How well do first-principles methods describe fcc Pu?

Band gap. Calculations give 0.00 eV with DFT (r2SCAN). In the lab it is 0 eV (δ (fcc), a metal, no gap).

Volume. Calculations give 23.81 Å³/atom with DFT (r2SCAN). In the lab it is 24.89 Å³/atom (diffraction).

Density. Calculations give 17.02 g/cm³ with DFT (r2SCAN). Experiment gives 15.92 g/cm³ (δ, fcc) and 16 g/cm³ (delta, fcc, 298 K, high-temperature phase, value listed for 25 C, 1945 value).